Simulation summary

gadolinium niobate (GdNbO4) (C2/c, monoclinic), +2% uniaxial strain along [010] by PET-OMat-S (machine-learned potential) → energy difference ΔE with respect to the unstrained lattice 2.515 meV/atom, σ (uniaxial, tension positive) 2.933 GPa
Ba2HfMoO6 (Fm-3m, cubic) by DFT (r2SCAN) → unit-cell parameter a 8.244 angstrom
SrRhSi2 (Cmcm, orthorhombic) by DFT (r2SCAN) → elastic stiffness constant C11 195 GPa, elastic stiffness constant C12 35.7 GPa, elastic stiffness constant C13 107 GPa, elastic stiffness constant C22 112 GPa, elastic stiffness constant C23 41.7 GPa, elastic stiffness constant C33 143 GPa
ScZr3N4 (Cmmm, orthorhombic) by rVV10 → density of electronic states g(E) within roughly 0.2 eV on either side of the Fermi level 0.309 states/eV per atom
Cu2MgSnS4 (Pmn21) by r²SCAN+rVV10 → bulk elastic modulus 73 GPa
AgCdInS3 (Cc), (110) surface by r²SCAN+rVV10 → specific surface energy 0.5 J/m^2
NdNiAl4 (Cmcm), (112) surface, ending in Al over Ni by DFT (r2SCAN) → electron work function 4.1 eV
AIS (AgInS2) (R-3m, rhombohedral), hydrogen interstitial by r²SCAN with HSE06 band edges → (+/0) thermodynamic transition level above the valence band edge 0.90 eV, (+/0) thermodynamic transition level below the conduction band edge 0.01 eV
Hg3Sb2At2 (P-1, triclinic) by r²SCAN+rVV10 → atomic volume 34 Å^3/atom
BaAl2O4 (P6322) by r²SCAN+rVV10 → calculated band gap 4.4 eV [experiment: BaAl2O4 (P63): optical gap 6.5 eV (roughly, at 10 K, by ultraviolet excitation spectroscopy, on a powder)]
CrSbS3 (Pnma) by hybrid DFT (HSE06) → calculated smallest valence-to-conduction band separation at the same k-point 2.10 eV, calculated E_gap with SO coupling 1.59 eV [experiment: band gap 0.9 eV (resistivity against temperature)]
BaCuP (Cmcm, orthorhombic) by r²SCAN+rVV10 → spectral reflectance R(λ) at 450 nm 28 %, spectral reflectance R(λ) at 550 nm 27 %, spectral reflectance R(λ) at 633 nm 33 %, spectral reflectance R(λ) at 650 nm 35 %
La2ScMgO (P4/mmm, tetragonal), neutral vacancy on the lanthanum sublattice, La-rich by DFT (r2SCAN) → ΔEf 1.7 eV
CsYSc4Zr2N8 (R-3m, rhombohedral) by DFT (r2SCAN) → largest {hkl} Wulff area fraction 84 %, elongation of the equilibrium crystal habit 1, ECS sphericity 0.43
Pt5SnP (P4/mmm, tetragonal) by DFT (r2SCAN) → ε1 at 633 nm 7.8, imaginary dielectric function ε2(633 nm) 21
Ni6Rh5Cu (Cmmm) by DFT (r2SCAN) → plasma energy 5.00 eV, Fermi-surface rms average of vF 3.84 ×10⁵ m/s, ρ0 × λ 9.76 ×10⁻¹⁶ Ω m², smallest principal plasma frequency 4.56 eV, ħω_p (max) 5.28 eV, ρλ product along the best axis 9.02 ×10⁻¹⁶ Ω m²